AgZnPS4 (No. 33) was studied in HSE, where its computed band-gap energy equals 3.48 eV. Experiment gives it a band gap of 2.76 eV (powder, optical gap).
The Vac_Sc defect in Ba2ScO3F (No. 107) (Δμ at the growth limit of lowest defect ΔH_f) was studied in r2SCAN with HSE06 band edges, where its formation energy at the VBM for charge state -3 equals 8.72 eV.
Nb4CP2N (No. 164) was studied in GGA-PBEsol, where its DOS within ~0.2 eV of E_F equals 0.444 states/eV per atom, its polycrystalline shear modulus in the Voigt-Reuss-Hill approximation equals 129.5 GPa, its modulus of elasticity (Hill average) equals 329.5 GPa, its elastic stiffness constant C11 equals 364.9 GPa, its elastic stiffness constant C12 equals 134.1 GPa and its elastic stiffness constant C13 equals 198.9 GPa.
Within r2SCAN with HSE06 band edges, the Si_N defect in Y2(CN2)3 (yttrium carbodiimide) (No. 167) (remark: further charges may be stable) is found to have a (3+/1+) CTL above the VBM of 2.00 eV, a (3+/1+) CTL below the CBM of 3.23 eV, a (0/1-) CTL above the VBM of 3.17 eV and a (0/1-) CTL below the CBM of 2.06 eV.
Within r²SCAN, TiTaFe4SnGe (No. 123) is found to have a shear elastic modulus of 92 GPa and a Young's modulus (Y) of 230 GPa.
ZnIn2Ga8 (No. 123) was studied in r²SCAN, where its zinc 3d density of states at the Fermi energy per eV per zinc atom equals 0.016, its indium 5s density of states at the Fermi energy per eV per indium atom equals 0.12, its indium 5p density of states at the Fermi energy per eV per indium atom equals 0.29, its gallium 4s density of states at the Fermi energy per eV per gallium atom equals 0.088 and its gallium 4p density of states at the Fermi energy per eV per gallium atom equals 0.30.
Within r²SCAN, La2IrPdAg (No. 129) is found to have an Im ε_inter at ħω = 3 eV of 15 and an Im ε_inter at ħω = 5 eV of 8.0.
Within r²SCAN, SrTiGe3 (No. 194) is found to have an Im ε_inter at ħω = 3 eV of 18 and an Im ε_inter at ħω = 5 eV of 7.2.
Within GGA-PBEsol, YSb2O4Cl (No. 123) is found to have an elastic stiffness constant C13 of 35.59 GPa, an elastic stiffness constant C33 of 103.7 GPa, an elastic stiffness constant C44 of 27.83 GPa, a Poisson's ratio (Voigt–Reuss–Hill average) of 0.270, a longitudinal acoustic velocity (polycrystalline average) of 5.027 km s⁻¹ and a speed of sound (shear waves, polycrystal) of 2.821 km s⁻¹.
YbOCl (ytterbium oxychloride) (No. 166) was studied in r2SCAN+rVV10, where its average frequency weighted by the Yb partial VDOS equals 137 cm^-1, its average frequency weighted by the O partial VDOS equals 436 cm^-1 and its average frequency weighted by the Cl partial VDOS equals 192 cm^-1.
CsBiF6 (R-3) was studied in r²SCAN, where its computed band-gap energy equals 3.98 eV.
Within r²SCAN, ilmenite magnesium titanate is found to have a dimensionless Fröhlich coupling strength for electrons of 5.30 and an effective longitudinal optical phonon frequency of 88 meV.